DFT results

| Crystal | Space group | System | Functional | Remark | Result | measured |
|---|---|---|---|---|---|---|
| FeUCl6 | C2/m | - | HSE06 | - | calculated minimum direct band gap 3.13 eV | - |
| Al4SnO7 | Pmn21 | - | r²SCAN | - | electron effective mass m* 0.66 mₑ | - |
| Fm-3m Ir(100)/Pm-3m Ti3InN(100) stack | - | - | r2SCAN+rVV10 | - | W_sep 5.80 J m⁻²; shortest nearest-neighbour distance across the interface 2.07 Å; work function difference (Ir minus Ti3InN) 2.11 eV | - |
| Sr2Ca2Bi2Se | I4/mmm | holes | HSE06 with spin–orbit coupling | - | peak thermoelectric power factor per relaxation time at 600 K 10 ×10¹⁰ W/(m K² s) | - |
| BaSn3Te4 | Cmmm | - | r2SCAN with spin–orbit coupling | The undoped crystal's own electrons and holes change the coefficient by 10 μV/K or more up to 10¹⁸ per cm³ at 600 K and up to 10¹⁹ at 900 K, and the second set's often at heavier doping and lower temperature too. Those values, of which some even have their sign reversed, hang on the gap, and on giving electrons and holes the same relaxation time. r2SCAN usually makes a gap too narrow. HSE06 gives these bands a gap of 0.41 eV | thermopower S (undoped, T = 300 K) 84 μV K⁻¹; thermopower S (undoped, T = 600 K) 33 μV K⁻¹; thermopower S (undoped, T = 900 K) -51 μV K⁻¹ | - |
| Cu3Mo2O9 | P-1 | - | HSE06 | - | calculated maximum gap around the Fermi energy 3.134 eV; calculated E_LUMO − E_HOMO 3.134 eV; maximum site-projected spin moment 0.738 μB | Cu3Mo2O9 (monoclinic P2_1/m, P21/m): ordered moment = 0.69 μB (for Cu, 1.6 K, neutron powder diffraction) |
| VRh5Zn2 | I4/mmm | - | r²SCAN | - | abs. cross section per particle volume (small sphere in water, 400–700 nm) 7.7 μm²/μm³; abs. cross section per particle volume (small sphere in water, 700–1350 nm) 2.2 μm²/μm³ | - |
| MnCoPd6 | P4/mmm | - | r²SCAN | - | ΔE_f -0.18 eV/atom | - |
| BaMg2As2 | I4/mmm | - | r2SCAN+rVV10 shifted to the HSE06 gap | - | refractive index in the long-wavelength limit 2.93; ε_∞ 8.57; index of refraction at 589 nm 3.48; static electronic birefringence 0.167; Δn at 589 nm 0.391; threshold energy for direct absorption of 1 per micrometer 2.01 eV | - |
| Zn3In2F8 | C2/m | holes | HSE06 with spin–orbit coupling | - | peak thermoelectric power factor per relaxation time at 300 K 7.8 ×10¹⁰ W/(m K² s); peak thermoelectric power factor per relaxation time at 600 K 17 ×10¹⁰ W/(m K² s); peak thermoelectric power factor per relaxation time at 900 K 24 ×10¹⁰ W/(m K² s) | - |
| Pt4GeSi3 | Pm | - | r²SCAN | - | principal EFG component V_zz at the Ge site -7.05 ×10²¹ V/m²; η_Q(Ge) 0.86; Ge quadrupolar coupling magnitude 33.4 MHz; maximum germanium nuclear quadrupole resonance (NQR) frequency 5.22 MHz | - |
| Mg2Ni3Cu | R-3m | - | r²SCAN | - | rigidity modulus 62 GPa; elastic modulus (E) 160 GPa | - |